r²SCAN+U predicts that Rb₃U₂O₅F₂ (#63) has a volume of 19 Å³/atom.
GGA-PBEsol predicts that UPd₅Al₂ (#139) has a volume of 16 Å³/atom.
r²SCAN gives Pt₃AgB (#166) a volume of 15 Å³/atom.
r²SCAN predicts that Ag2Cr3Hf4Si3O24 (Pnc2) has a volume of 15 Å³/atom.
CHGNet 0.3.0 (machine-learned potential) predicts that AlB2-type HfB₂ has a volume of 10 Å³/atom. In the lab, it shows a volume of 9.90 Å³/atom (diffraction).
r²SCAN predicts that VFeCo2 (R-3m) has a volume of 11 Å³/atom.
r²SCAN+rVV10 predicts that Sc₂Si₂O₇ (#2) has a volume of 11 Å³/atom. In the lab, Sc2Si2O7 (C2/m) shows a volume of 11.47 Å³/atom (diffraction).
r²SCAN+U gives Ba₃CrNb₂O₉ (#164) a volume of 13 Å³/atom.
r²SCAN+rVV10 gives Rb2ZrI6 (Fm-3m) a volume of 42 Å³/atom.
r²SCAN+rVV10 gives V₃IrGeSi₃ (#146) a volume of 13 Å³/atom.
PET-MAD-S 1.6 (machine-learned potential) predicts that 15R-ZnS has a volume of 20 Å³/atom. In experiments on it, the volume is 19.85 Å³/atom (15-layer polytype, diffraction).
r²SCAN+U gives a random mixed crystal of Mg₀.₈₇₅Zn₀.₁₂₅V₂O₄ (#88) a volume of 11 Å³/atom.
r²SCAN gives Y₂RuGe₂ (#127) a volume of 20 Å³/atom.
AM05 predicts that Zn4SSe3 (P-43m) (at 2 GPa) has a volume of 22 Å³/atom.
r²SCAN+rVV10 gives Mg₄ZnIn₃ (#123) a volume of 21 Å³/atom.
PET-OMAD-S (machine-learned potential) predicts that In2SiSTe2 (Fmm2) (remark: doubtful) has a volume of 27 Å³/atom.
r²SCAN predicts that Ba28In11 (Imm2) has a volume of 47 Å³/atom.
GGA-PBEsol predicts that TaNi₆Sb (#123) has a volume of 12 Å³/atom.
r²SCAN gives CaLaGe3 (Cmcm) a volume of 24 Å³/atom.
r²SCAN predicts that Tl2MnSnTe4 (I-42m) has a volume of 33 Å³/atom. As measured, it has a volume of 31.72 Å³/atom (175 K, diffraction).
r²SCAN gives Tl₂AgSb (#38) (2 GPa) a volume of 28 Å³/atom.
MACE-MPA-0+D3(BJ) (machine-learned potential) predicts that MnO₃Cl (#36) (2 GPa) has a volume of 17 Å³/atom.
r²SCAN gives ScFeRhIr (#216) a volume of 15 Å³/atom.
HSE predicts that La2Ru2GeSi (P4mm) (at 2 GPa) has a volume of 21 Å³/atom.